Simulation summary

KLaO₂ in P4/nmm | r2SCAN+rVV10 | net magnetic moment μ: 0.00 μB per atom
Mg3S2 in R32 | SevenNet-l3i5 (machine-learned potential) | lowest optical phonon frequency at Γ (imaginary shown as negative): -64.14 cm^-1
Ca₂PbSnO₆ in P4/mmm | MACE-MPA-0 (machine-learned potential) | GH: 66.05 GPa | isotropic Young's modulus in the Voigt–Reuss–Hill (VRH) scheme: 171.2 GPa | C11: 225.9 GPa | C12: 116.2 GPa | C13: 76.56 GPa | C33: 270.9 GPa
Li₃PaSe₄ in P2/c | r2SCAN+rVV10 | bulk modulus K: 37 GPa
Pd4PtSbP in P4/mmm | r2SCAN | mass density: 11.56 g/cm^3 | energy relative to competing phases: 39 meV/atom | cohesive energy (E_coh): 4.44 eV atom⁻¹ | total density of states (TDOS) at EF: 0.61 per eV per atom
Mn₂Ni₂SiSb in I4̄2d | r2SCAN | net magnetic moment μ: 1.21 μB per atom
rock-salt rubidium iodide in Fm3̄m | LDA | νH: 0.306 | longitudinal wave velocity of the polycrystalline aggregate: 2.433 km/s | transverse wave speed cT in a polycrystalline solid: 1.286 km/s | Debye temperature from elastic wave velocities: 120.0 K; vs lab value: Poisson's ratio 0.303 (isotropic average of measured elastic constants), longitudinal speed of sound 2.231 km/s (NaCl structure, polycrystal, derived from elastic constants and density, VRH average), transverse speed of sound 1.179 km/s (NaCl structure, polycrystal, derived from elastic constants and density, VRH average), Debye temperature 115 K (measured at about half the Debye temperature)
Ti3NbCN3 in P4mm | SevenNet-l3i5 (machine-learned potential) | lowest optical phonon frequency at Γ (imaginary shown as negative): 137.0 cm^-1
copper hydroxyfluoride (Cu(OH)F) in P2₁2₁2₁ | a test of r2SCAN+rVV10's magnetic order (no splitting calculated) | average altermagnetic spin splitting (HSE06): 0.000 eV
manganese(II) bromide (MnBr₂) in Cmcm | r2SCAN+U+rVV10 | maximum local moment m_max: 4.51 Bohr magnetons | spontaneous magnetization: 0.00 T | energy gain of the FM state over the most stable alternative spin configuration: -28.8 meV per magnetic atom; vs lab value: MnBr2 (trigonal, P-3m1): ordered moment 5 μB (for Mn, 1.35 K)
ordered Sn₀.₅Ge₀.₅S in Pmc2₁, 2D slab, 4 layers | rev-vdW-DF2 | energy of cleavage: 0.58 J/m²
β-cristobalite silica in I4̄2d, -1% uniaxial strain along [001] | PBEsol | lowest optical phonon frequency at Γ (imaginary shown as negative): 125.9 cm^-1